Calculated properties

According to r²SCAN, Cu6GaO8Cl [Fm-3m, No. 225] has an avg. Bader vol. (Cu) of 10.1 Å3, an avg. Bader vol. (Ga) of 7.6 Å3, an avg. Bader vol. (Cl) of 26.9 Å3 and an avg. Bader vol. (O) of 10.7 Å3.
At the r²SCAN level, monoclinic strontium orthosilicate shows a theoretical min. direct gap of 5.42 eV.
According to mBJ, YCd2SbO6 [R3, No. 146] (+2.25% shear deformation between [0001] and [11-20]) has a theoretical band gap of 3.87 eV.
At the r²SCAN level, dimolybdenum carbide [Pnnm, No. 58] shows a plasma frequency of 6.1 eV, a r.m.s. band velocity at the Fermi level of 0.55 ×10⁶ m/s, an ω_log of 24 meV, a coupling-weighted RMS phonon energy of 33 meV, an EPC constant λ × second moment of the phonon energy ⟨ω²⟩ of 830 meV² and a phonon energy ħω where cumulative λ(ω) reaches λ/2 of 21 meV.
According to r²SCAN, CrPd5Cu2 [Pbam, No. 55] has a shortest Cr–Pd bond length of 2.60 angstrom and a shortest Pd–Cu bond length of 2.65 angstrom.
At the r²SCAN+rVV10 level, KEuPS4 [P21/m, No. 11] shows a μ0M of 0.47 T.
According to r²SCAN, the (010) surface of Ba2Fe2N3 [Cmce] (ending in Ba over Fe) has an E_vac − EF of 2.51 eV.
At the r²SCAN level, the ScAu/silicon (111) contact shows an interfacial energy of 0.28 J/m².
According to r²SCAN, Sr3Ag2 [R-3, No. 148] has an Im ε_inter at ħω = 3 eV of 3.1 and an Im ε_inter at ħω = 5 eV of 1.9.
At the r²SCAN+SOC level, a Sr2MgZn(11-20) slab [R3m, No. 160] (slab thickness = 9.5 Å) shows an E_vac − EF of 2.91 eV.
At the r²SCAN level, Ca2Cu3As4 [Ibam] shows a Ca-3d N(EF) per eV per Ca atom of 0.096, a Cu-3d N(EF) per eV per Cu atom of 0.10, an As-4s N(EF) per eV per As atom of 0.020 and an As-4p N(EF) per eV per As atom of 0.29.
At the r²SCAN+U+rVV10 level, PbInTiBr6 [P1, No. 1] shows an effective mass of holes at an angle of 22° to [11−1] of 1.5 m_e, an effective mass of holes at an angle of 25° to [1−11] of 2.2 m_e and an effective mass of holes at an angle of 11° to [111] of 6.2 m_e.
According to HSE06, Y_{Zr} in a-ZrO (atomic ratio Zr:O = 33.3:66.7) (remark: this method failed its lab check; a learned potential made the glass; the carrier often lies away from the defect) has a σ of ε(0/-1) − E_VBM over sites of 0.15 eV.
According to r²SCAN, Nb5Ga4 [P63/mcm, No. 193] has an rms vibrational amplitude of niobium in the c direction at 298 K of 0.067 angstrom, a √⟨u_⊥c²⟩ of Nb at 298 K of 0.066 angstrom, an rms vibrational amplitude of gallium in the c direction at 298 K of 0.077 angstrom and a √⟨u_⊥c²⟩ of Ga at 298 K of 0.069 angstrom.
At the r²SCAN level, Sc3Mg3Pd2 [P-62m] shows an unscreened free-electron (Drude) plasma energy of 3.39 eV, a lowest plasmon frequency of 11.75 eV, a −Re(ε)/Im(ε) at a wavelength of 633 nm of 0.70, a fraction of incident sunlight absorbed by an opaque specimen of 34 %, a VLT (10 nm film) of 34 % and a bandwidth of hyperbolic dispersion of 0.00 eV.
According to PBEsol, Sc4S3O3 [C2, No. 5] (in the unit cell of Ti4S3O3) has a lowest ω_opt(Γ) (< 0 if imaginary) of -68.85 cm^-1.
At the r²SCAN+rVV10 with HSE06 band edges level, interstitial H in HgCdTe2 [Pmn21] (in the growth that favours it most) shows a defect formation energy E^f for a mid-gap Fermi level of 1.41 eV.
According to r²SCAN, YSc3Zr2N6 [C2/m, No. 12] has a shortest Sc–N bond length of 2.22 angstrom, a shortest Zr–N bond length of 2.27 angstrom and a shortest Y–N bond length of 2.35 angstrom.
According to r²SCAN+rVV10, a-SiC (atomic ratio Si:C = 91:9, 2.411 g/cm3) (remark: a learned potential made the glass; this method failed its lab check; its conductivities tend to be low) has a κAF(600 K) of 0.802 W/(m K).
At the r²SCAN level, Zr2Mn3Ir [R-3m, No. 166] shows a minimum anti-site pair energy of 0.42 eV.
According to r²SCAN+rVV10 with HSE06 band edges, Rb2SrThS4 [P2/m, No. 10] has an n-type Fermi-level limit below the conduction band edge of -0.14 eV.
At the r²SCAN level, La8InGa2 [Immm, No. 71] shows a nearest-neighbour La–La distance of 2.96 angstrom, a shortest La–Ga bond length of 3.25 angstrom and a shortest La–In bond length of 3.45 angstrom.
At the r²SCAN level, NbMnNiPt [Pmmm] shows a free-carrier plasma frequency of 3.90 eV, a root-mean-square Fermi velocity of 5.21 ×10⁵ m/s, a resistivity–mean free path product (ρλ) of 19.0 ×10⁻¹⁶ Ω m², a smallest intraband plasma frequency of 3.43 eV, a maximum Drude plasma frequency of 4.26 eV and a resistivity–mean free path product along the best axis of 17.1 ×10⁻¹⁶ Ω m².
According to r²SCAN+U, Sr2Cu2FeAlO7 [Ima2, No. 46] has a shear modulus μ of 54.5 GPa, a Young's modulus of elasticity of 142 GPa, a ν of 0.30, a ρ_calc of 5.14 g cm⁻³, a bulk modulus B of 121 GPa and a universal anisotropy index A^U of 0.18.
At the PBEsol level, CuSn [P21/m, No. 11] shows a cell volume per atom of 17.8 Å³/atom. Experiment gives CuSn (P63/mmc) a volume of 19.33 Å³/atom (diffraction).
At the PBEsol level, NaGeP [P3m1, No. 156] shows an average electron effective mass of 0.25 m_e.
At the r²SCAN level, BaAuZn2Sn [I4mm, No. 107] shows a CIE 1976 lightness of 80, a CIE 1976 a* coordinate of -1, a CIELAB b* (+ yellow, − blue) of 2 and a CIE 1976 a,b chroma of 3.
At the r²SCAN level, SrMg3SiN4 [I41/a, No. 88] shows an ab-plane hole mass of 2.9 m_e and an effective mass of holes in the c direction of 2.0 m_e.
According to HSE06+SOC, In0.5Al0.4375Ga0.0625As/InAs0.1875P0.8125 on InP(001) has a conduction band offset Ec(second layer) − Ec(first layer) of -0.220 eV, a valence band offset Ev(first layer) − Ev(second layer) of 0.0835 eV, a theoretical band gap of the first layer of 1.30 eV and a theoretical band gap of the second layer of 1.17 eV.
At the r²SCAN+rVV10 level, Cu2BeSnTe4 [I-4, No. 82] (temperature: 300 K) shows a lattice contribution to the thermal conductivity along a within one grain of size 100 nm of 4.6 W/(m K), a lattice thermal conductivity κL of an individual 100 nm crystallite along the b axis of 4.6 W/(m K) and an intragranular κ_lat along the c axis (grain size 100 nm) of 3.4 W/(m K).
According to r²SCAN+U shifted to the HSE06 gap, Sr4CrMoO8 [C2/m, No. 12] has a theoretical energy difference ΔE (absorption onset minus band gap) of 0.60 eV, a direct-transition absorption onset at α = 10 × 10⁴ cm⁻¹ of 2.42 eV, an optical absorption coefficient for vertical transitions at a wavelength of 589 nm of 0.073 per μm and a limiting efficiency of a 0.5-micrometre-thick solar cell based on the direct absorption spectrum of 12.2 %.
According to r²SCAN+rVV10, Rb2NbBr5Cl [I4mm] has a ΔE_hull of 0.0 meV per atom, an atomisation energy per atom of 3.52 eV atom⁻¹ and a ρ_calc of 4.09 g cm⁻³.